{"formula": "Y₂SnI₂", "sg": "#164", "xc": "r2SCAN+rVV10", "average volume per atom [A^3/atom]": 35.2}
{"formula": "Ni₂B (dinickel boride)", "sg": "#12", "lab value": "Ni2B (I4/mcm): volume 8.82 Å³/atom (diffraction)", "xc": "r²SCAN", "average volume per atom [A^3/atom]": 8.7}
{"formula": "Ba₃CaGe₃", "sg": "#63", "xc": "r²SCAN", "average volume per atom [A^3/atom]": 33.6}
{"formula": "LiScSTe", "sg": "#156", "xc": "r²SCAN", "average volume per atom [A^3/atom]": 24.0}
{"formula": "Sr₂Cu₂ZrSe₅", "sg": "#12", "xc": "r2SCAN+rVV10", "average volume per atom [A^3/atom]": 23.0}
{"formula": "Mn4WIn3", "sg": "P4/mmm", "xc": "MACE-MPA-0 (machine-learned potential)", "average volume per atom [A^3/atom]": 16.6}
{"formula": "MgB₂SiO₆", "sg": "#148", "xc": "r²SCAN", "average volume per atom [A^3/atom]": 8.2}
{"formula": "ordered Si₀.₅Ge₀.₁Sn₀.₄", "sg": "#160", "xc": "LDA", "average volume per atom [A^3/atom]": 25.6}
{"formula": "C₁₂H₁₀Cl₂ZnN₂O₄", "sg": "#2", "xc": "HSE06+D3(BJ)", "average volume per atom [A^3/atom]": 10.5}
{"formula": "LiMg₂Ga", "sg": "#225", "lab value": "volume 17.72 Å³/atom (diffraction)", "xc": "r²SCAN", "average volume per atom [A^3/atom]": 18.1}
{"formula": "BaSrMgAs₂", "sg": "#36", "xc": "SG4", "average volume per atom [A^3/atom]": 29.6}
{"formula": "Sr₂Mg₁₂Zn₇", "sg": "#174", "xc": "r²SCAN", "average volume per atom [A^3/atom]": 22.0}
{"formula": "TaFeSi₂", "sg": "#64", "case": "treated as non-magnetic", "xc": "r²SCAN", "average volume per atom [A^3/atom]": 12.9}
{"formula": "Y₂VAsO₈", "sg": "#119", "xc": "PET-OMAD-S (machine-learned potential)", "average volume per atom [A^3/atom]": 13.2}
{"formula": "Sr4Sc4In3Ga", "sg": "I4mm", "case": "+2% uniaxial strain along [110]", "xc": "HSE06", "average volume per atom [A^3/atom]": 32.1}
{"formula": "Sc₃Zr₂", "sg": "#166", "xc": "r²SCAN", "average volume per atom [A^3/atom]": 24.1}
{"formula": "Tl₂MnTe₂", "sg": "#72", "xc": "r2SCAN+rVV10", "average volume per atom [A^3/atom]": 33.2}
{"formula": "BaMg₂SeS₂", "sg": "#71", "case": "+3% [001] uniaxial strain", "xc": "r²SCAN", "average volume per atom [A^3/atom]": 24.6}
{"formula": "IrS₂ (iridium disulphide)", "sg": "#62", "lab value": "volume 16.54 Å³/atom (diffraction)", "xc": "r²SCAN", "average volume per atom [A^3/atom]": 16.8}
{"formula": "Ag₁₅P₄S₁₆Cl₃", "sg": "#220", "lab value": "volume 21.49 Å³/atom (diffraction)", "xc": "PET-OMAD-S (machine-learned potential)", "average volume per atom [A^3/atom]": 20.9}
{"formula": "rock-salt titanium(III) nitride", "lab value": "volume 9.51 Å³/atom (diffraction)", "xc": "PET-MAD (a learned potential that was trained on r2SCAN), at its own relaxed structure and not DFT's", "average volume per atom [A^3/atom]": 9.5}
{"formula": "WFe₄Pt₅", "sg": "#123", "xc": "r²SCAN", "average volume per atom [A^3/atom]": 14.2}
{"formula": "CsIF₂", "sg": "#194", "xc": "r²SCAN", "average volume per atom [A^3/atom]": 33.0}
{"formula": "Ca₅YSe₆", "sg": "#12", "xc": "r2SCAN+rVV10", "average volume per atom [A^3/atom]": 25.2}
{"formula": "4Hb-tantalum disulphide", "case": "(0001) biaxial strain, ε = +0.5%", "lab value": "unstrained TaS2 (Fmm2): volume 35.06 Å³/atom (diffraction)", "xc": "rVV10", "average volume per atom [A^3/atom]": 19.9}
{"formula": "Y2PdCu3Ga4", "sg": "P-4m2", "xc": "HSE06", "average volume per atom [A^3/atom]": 17.4}
{"formula": "Rb₃Na₃MgI₈", "sg": "#166", "xc": "r2SCAN+rVV10", "average volume per atom [A^3/atom]": 41.1}
{"formula": "ScMo5", "sg": "Cmmm", "xc": "r²SCAN", "average volume per atom [A^3/atom]": 16.2}
{"formula": "Fe4CoAl2", "sg": "R-3m", "case": "at 6 GPa", "xc": "LDA", "average volume per atom [A^3/atom]": 10.5}
{"formula": "MgFeGa", "sg": "#51", "xc": "r²SCAN", "average volume per atom [A^3/atom]": 15.5}
{"formula": "Ru₂Cu₃PtAl₆", "sg": "#123", "xc": "HISS", "average volume per atom [A^3/atom]": 13.3}
{"formula": "RbKCuAs", "sg": "#11", "xc": "HSE06", "average volume per atom [A^3/atom]": 30.0}